Calculated properties

Within hybrid DFT (HSE06), BaBi2Se6 in P-31m is found to have a calculated E_gap of 0.00 eV.
Within r²SCAN+rVV10, PtC8H12S4 in P-1 is found to have a d_NN(C–H) of 1.09 Å, a shortest C–C distance of 1.39 Å, a d_NN(C–S) of 1.70 Å and a d_NN(Pt–S) of 2.25 Å.
Within DFT (r2SCAN), ScY4N5 in I4/m (remark: doubtful: two programs disagree under PBEsol) is found to have a min. optical phonon freq. at Γ (imag. as negative) of -99.29 1/cm.
the Ti2Ni3Ge (10-11) surface in P63/mmc was studied in DFT (r2SCAN), where its work function Φ equals 3.78 eV.
Pu3NH5 in C2/c was studied in DFT (r2SCAN), where its average electron effective mass equals 4.50 m₀.
Cu2MnSnTe3S in Cm was studied in r²SCAN+rVV10, where its magnitude of C_Q(S) equals 16.2 MHz and its highest-frequency S NQR line equals 8.11 MHz.
Within r²SCAN+U, brownmillerite-type Sr2Fe2O5 in Ima2 is found to have a ρ_calc of 4.98 g/cm³ and an E_hull (compound itself excluded from the hull) of -17 meV/atom.
Sc2MgIr2Sb2 in I-42d was studied in DFT (r2SCAN), where its shear modulus of elasticity equals 57 GPa and its Young's modulus equals 150 GPa.
Within r²SCAN+rVV10, RbScAu2Sb2 in P-3m1 is found to have a principal EFG component V_zz at the Rb site of -1.45 ×10²¹ V/m², an asymmetry parameter of the electric field gradient at Rb of 0.00, a magnitude of C_Q(Rb) of 4.66 MHz, a highest-frequency Rb NQR line of 2.33 MHz, a principal EFG component V_zz at the Sc site of 1.34 ×10²¹ V/m² and an asymmetry parameter of the electric field gradient at Sc of 0.00.
Within DFT (r2SCAN), rutile RhO2 is found to have a real part of the dielectric constant at a wavelength of 633 nm of 5.5 and an Im(ε) at 633 nm of 3.4.
Within PET-MAD-S 1.6+D3(BJ) (machine-learned potential), C6H6N2O4S in Cc is found to have a mean atomic volume of 10.0 Å^3/atom. Experimentally, it has a volume of 10.65 Å³/atom (291 K, diffraction).
Within r²SCAN+rVV10, the hcp Cd (0001) surface is found to have a work function Φ of 3.96 eV. As measured, Cd (hexagonal close packed, P63/mmc) has a work function of 4.22 eV.
Within r²SCAN+rVV10, the Ag2CdSnSe3S (111) surface in Cm (Se termination above Sn, from the bulk band edges) is found to have a VBM depth below vacuum of 5.54 eV.
A missing Pb atom in PbSe in Cmcm was studied in r²SCAN+rVV10 with HSE06 band edges (remark: further charges may be stable), where its (2+/2−) defect level above the top of the valence band equals 0.29 eV and its (2+/2−) defect level below the bottom of the conduction band equals 1.04 eV.
Ba2Au3As in Fmmm was studied in DFT (r2SCAN), where its DOS at the Fermi level (SOC included) equals 0.34 per eV per atom.
A N-for-O substitution in ZnO in F-43m was studied in r²SCAN with HSE06 band edges (remark: further charges may be stable), where its (0/−) defect level above the top of the valence band equals 1.69 eV and its (0/−) defect level below the bottom of the conduction band equals 0.71 eV. In the lab, ZnO (P63mc) shows a defect level above the valence band of 1.6 eV (for N, deep acceptor, (0/-1) transition, N on O site, photo-EPR) and a defect level above the valence band of 1.45 eV (single crystal, for N, deep acceptor, N on O site, charge transition level, excitation photoluminescence).
TiAgB in R3m was studied in DFT (r2SCAN), where its mean atoms-in-molecules (AIM) basin volume for Ti equals 10.4 Å3, its mean atoms-in-molecules (AIM) basin volume for Ag equals 20.1 Å3 and its mean atoms-in-molecules (AIM) basin volume for B equals 8.9 Å3.
MgZn2BeS4 in I-42m (temperature: 300) was studied in r²SCAN+rVV10, where its r2SCAN-BTE phonon thermal conductivity at 300 K, maximised over all directions equals 18.60 W/mK, its isotopically pure average lattice thermal conductivity at 300 K (r2SCAN, BTE) equals 18.76 W/mK, its 4-phonon to total scattering rate ratio for heat-carrying modes (phonon BTE, r2SCAN, 300 K) equals 8.4 %, its r2SCAN BTE mean free path Λ_50 at 50% thermal conductivity accumulation at 300 K equals 157.7 nm, its a-axis lattice thermal conductivity at 300 K (r2SCAN, phonon BTE) equals 18.60 W/mK and its BTE-calculated b-direction phonon thermal conductivity κ_ph at 300 K in r2SCAN equals 18.60 W/mK.
Within DFT (r2SCAN), MgCu2 Laves phase is found to have a 3d-projected electron count per Cu site in the occupied bands of 9.8 and a copper 3d band centre (filled states only, Fermi level at zero) of -3.18 eV.
super-tetragonal BiFeO3 was studied in DFT (r2SCAN), where its antiferromagnetic-to-paramagnetic transition temperature equals 409 K, its mean-field ordering temperature equals 674 K, its Weiss temperature θ_W equals -780 K, its total magnon bandwidth W_mag equals 74 meV, its maximum magnon velocity v_max equals 30 km s⁻¹ and its lowest spin-wave speed c_min equals 13 km s⁻¹. Experiment gives BiFeO3 (rhombohedrally distorted perovskite, R3c) a Néel temperature of 643 K. Experiment gives BiFeO3 (R3c) a highest magnon energy of 72.5 meV (at 5 K, by inelastic neutron scattering, on co-aligned single crystals).
An Er-for-Sr substitution in SrTaF7 in P21/m was studied in r²SCAN with HSE06 band edges (remark: further charges may be stable), where its zero-phonon line (ZPL) for hole capture at q = 0 equals 6.01 eV, its relaxation energy E_rel (hole capture, initial charge 0) equals 1.33 eV, its mean energy of the phonons coupled to hole capture by a centre of charge 0 equals 64 meV, its lower-bound Huang-Rhys factor for capture of a hole by the defect with charge 0 equals 20.9, its classical energy barrier for hole capture by multiphonon emission at charge 0 equals 4.11 eV and its emission peak energy for radiative hole capture in charge state 0 equals 4.68 eV.
IrRuO4 in P21 (2 + 2 superlattice) was studied in DFT (r2SCAN), where its mean separation ⟨d⟩ between ruthenium and its 6 closest neighbors equals 1.987 Å and its mean separation ⟨d⟩ between iridium and its 6 closest neighbors equals 2.002 Å.
Cr5Fe in Cmmm was studied in DFT (r2SCAN), where its average imaginary part of the interband relative permittivity (800–2500 nm) equals 19.
Within r²SCAN+rVV10, K2NaBP2 in C2/m is found to have a principal EFG component V_zz at the Na site of 0.45 ×10²¹ V/m², an asymmetry parameter of the electric field gradient at Na of 0.88, a magnitude of C_Q(Na) of 1.14 MHz and a highest-frequency Na NQR line of 0.640 MHz.
Within r²SCAN shifted to the HSE06 gap, CaPuIrO6 in P-31c is found to have a n_⊥c (λ = 589 nm) of 0.10 and an index of refraction along c at a wavelength of 589 nm of 2.06.
PF3 in P63 (at 4 GPa) was studied in rev-vdW-DF2, where its a equals 5.299 Å, its length of lattice vector c equals 4.428 Å, its ρ_calc equals 2.713 g/cm³, its mean distance to the closest neighbouring atom equals 1.610 Å, its minimum first-shell distance around P equals 1.610 Å and its longest center-to-vertex distance in the P coordination polyhedron equals 1.610 Å.
Within DFT (r2SCAN), Ca3AlP3 in P21/c is found to have a stiffness matrix element C11 of 105 GPa, a stiffness matrix element C12 of 27.2 GPa, a stiffness matrix element C13 of 35.0 GPa, a stiffness matrix element C22 of 101 GPa, a stiffness matrix element C23 of 34.7 GPa and a stiffness matrix element C33 of 95.4 GPa.
Within DFT (r2SCAN), the TiNbN2 (100) surface in P4/mmm (half a layer of NbN termination above TiN) is found to have a work function Φ of 2.83 eV.
C15 YIr2 in Fd-3m was studied in PBEsol + SOC, where its energy of the highest-frequency phonon mode equals 28 meV.
Within DFT (r2SCAN), KCuAsO4 in I-4 is found to have a d_NN(As–O) of 1.70 Å, a d_NN(Cu–O) of 1.94 Å and a d_NN(K–O) of 2.65 Å.
Within r²SCAN with HSE06 band edges, a Mg interstitial in spinel Y2MgS4 (in the growth that favours it most) (remark: further charges may be stable) is found to have a formation energy in the +2 charge state with the Fermi level at the valence band maximum of -3.74 eV and a formation energy in the +1 charge state with the Fermi level at the valence band maximum of -1.05 eV.
Ag6AuSb in P-1 was studied in DFT (r2SCAN), where its mean atoms-in-molecules (AIM) charge on Ag equals 0.06 e, its mean atoms-in-molecules (AIM) charge on Au equals -0.40 e and its mean atoms-in-molecules (AIM) charge on Sb equals 0.01 e.